Calculated properties

Formula, Space group, Case, experiment, Functional, Remark, Formation energy [eV per atom]
K3ZrSeBrF4, #107, -, -, SCAN, -, -2.90
Co4ZnGa3, R-3m, -, -, r2SCAN, -, -0.14
Mg3Ga9Al2, #71, -, -, r2SCAN, -, -0.03
NaSc27Sb6N24, #157, -, -, PBEsol, -, -1.81
NbPt2SSe5, #156, -, -, vdW-DF-cx, doubtful: it includes the strain energy of another functional's geometry, -0.53
Au8Ge3Bi3, C2/m, -, -, r2SCAN, -, 0.07
Cr7Ge, #200, -, -, MACE-MPA-0 (machine-learned potential), -, -0.01
Sc0.5Fe0.5F3, #167, random solid solution, -, r2SCAN+U, -, -3.45
Pt2Co3, #166, -, -, optB88-vdW, doubtful: it includes the strain energy of another functional's geometry, 0.03
titanite-type CaSi2O5, #15, -, "CaSi2O5 (P-1): formation enthalpy -2483 kJ/mol, or -3.217 eV per atom (by high-temperature oxide melt calorimetry)", r2SCAN, -, -3.12
Ag16Cu8PdO4(PO4)7, #1, -, -, r2SCAN, -, -1.11
La3Al2Ga2, #71, -, -, SG4, -, -0.51
half-Heusler LiInSn, #216, -, -, r2SCAN, -, -0.30
In3GaSbAs3, P3m1, -, -, PBEsol, -, -0.14
ordered Pd5Zn0.5Hg0.5, #12, -, -, LDA, doubtful: it includes the strain energy of another functional's geometry, -0.16
Ti2Nb2FeAl7, #44, -, -, PBEsol, -, -0.35